Simulation summary

monoclinic Mo2Er2C3 (C2/m, No. 12) by DFT (r2SCAN) -> convex hull distance ΔE_hull 0.0 meV atom⁻¹, total DOS at the Fermi energy 0.22 per eV per atom, Sommerfeld constant without mass enhancement 3.57 mJ/(mol K²), crystal density 9.24 g/cc
tetragonal Au4PtPdCa (I-4m2, No. 119) by PBEsol+DMFT -> electronic heat capacity coefficient 6.601 mJ/(mol K²)
orthorhombic Y5Sb3 (Pnma, No. 62) by r²SCAN+rVV10 -> convex hull distance ΔE_hull 11 meV atom⁻¹, E_coh per atom 4.87 eV per atom, total DOS at the Fermi energy 0.67 per eV per atom, Sommerfeld constant without mass enhancement 12.72 mJ/(mol K²), crystal density 6.01 g/cc, ΔH_f (incl. SOC) -1.105 eV per atom [expt.: Y5Sb3 (P63/mcm): formation enthalpy = -888.4 kJ/mol (powder, high-temperature direct synthesis calorimetry)]
Ti6CuSb2 (P-62m) by DFT (r2SCAN) -> convex hull distance ΔE_hull 22 meV atom⁻¹, E_coh per atom 4.52 eV per atom, total DOS at the Fermi energy 0.75 per eV per atom, Sommerfeld constant without mass enhancement 16.02 mJ/(mol K²), crystal density 6.21 g/cc, ΔH_f (incl. SOC) -0.396 eV per atom
EuNpP2 (R-3m) by DFT (r2SCAN) -> convex hull distance ΔE_hull 0.0 meV atom⁻¹, E_coh per atom 4.83 eV per atom, total DOS at the Fermi energy 1.22 per eV per atom, Sommerfeld constant without mass enhancement 11.48 mJ/(mol K²), crystal density 7.57 g/cc, ΔH_f (incl. SOC) -1.500 eV per atom
rhombohedral Zn3CuNi4 (R-3m, No. 166) by DFT (r2SCAN) -> convex hull distance ΔE_hull 15 meV atom⁻¹, E_coh per atom 3.54 eV per atom, total DOS at the Fermi energy 0.50 per eV per atom, Sommerfeld constant without mass enhancement 9.44 mJ/(mol K²), crystal density 9.03 g/cc
cubic AlRuMnMo (F-43m, No. 216) by DFT (r2SCAN) -> convex hull distance ΔE_hull 165 meV atom⁻¹, E_coh per atom 4.92 eV per atom, total DOS at the Fermi energy 0.56 per eV per atom, Sommerfeld constant without mass enhancement 5.28 mJ/(mol K²), crystal density 8.21 g/cc
rhombohedral RuLiO3 (R-3c, No. 167) by PBEsol+DMFT -> electronic heat capacity coefficient 10.900 mJ/(mol K²)
orthorhombic Zn4AuLa (Cmcm, No. 63) by DFT (r2SCAN) -> convex hull distance ΔE_hull 108 meV atom⁻¹, E_coh per atom 2.56 eV per atom, total DOS at the Fermi energy 0.55 per eV per atom, Sommerfeld constant without mass enhancement 7.80 mJ/(mol K²), crystal density 8.61 g/cc, ΔH_f (incl. SOC) -0.364 eV per atom
tetragonal GaFe3 (I4/mmm, No. 139) by DFT (r2SCAN) -> convex hull distance ΔE_hull 40 meV atom⁻¹, E_coh per atom 4.30 eV per atom, total DOS at the Fermi energy 0.51 per eV per atom, Sommerfeld constant without mass enhancement 4.76 mJ/(mol K²), crystal density 8.11 g/cc
Ti2NbN3 (I4/mmm) by DFT (r2SCAN) -> softest optical mode frequency at q = 0 (negative if unstable) 135.4 cm⁻¹, average linear thermal expansion coefficient at 300 K 7.903 ppm/K, Grüneisen parameter at 300 K 2.221, isobaric heat capacity C_p at T = 300 K 118.80 J/(mol K), S(298.15 K) 115.20 J/(mol K)
trigonal RhIrBaO6 (P312, No. 149), at p = 4 GPa by PBEsol+DMFT -> electronic heat capacity coefficient 8.586 mJ/(mol K²)
bcc vanadium (V), R-3m before relaxation by PBEsol+DMFT -> electronic heat capacity coefficient 5.603 mJ/(mol K²) [expt.: Sommerfeld coefficient = 9.2 mJ/(mol K²) (bcc, specific heat)]
orthorhombic Ti2O3F (Pmn2_1, No. 31) by r²SCAN+U -> convex hull distance ΔE_hull 25 meV atom⁻¹, total DOS at the Fermi energy 0.24 per eV per atom, Sommerfeld constant without mass enhancement 3.36 mJ/(mol K²), crystal density 4.11 g/cc [expt.: Ti2O3F (rutile, P42/mnm): density = 4.26 g/cm³ (X-ray density, X-ray cell)]
rhombohedral NbBa3KO6 (R-3c, No. 167) by DFT (r2SCAN) -> C_V at 50 K 62 J/(mol K), C_V at 100 K 128 J/(mol K), C_V at 200 K 204 J/(mol K), C_V at 298 K 235 J/(mol K), C_V at 600 K 263 J/(mol K), C_V at 1000 K 271 J/(mol K)
tetragonal Al2GaMnTi4 (P4/mmm, No. 123), double counting: fixed, bands: r2scan, kelvin: 600 by r²SCAN+DMFT at 600 K with a fixed double counting -> share of the density of states projected onto magnetic ions at the poorer gap edge in dynamical mean-field theory (0 if there is no gap or a wide band sets it) 0.00 %, electronic heat capacity coefficient by DMFT 50.4 mJ/(mol K²)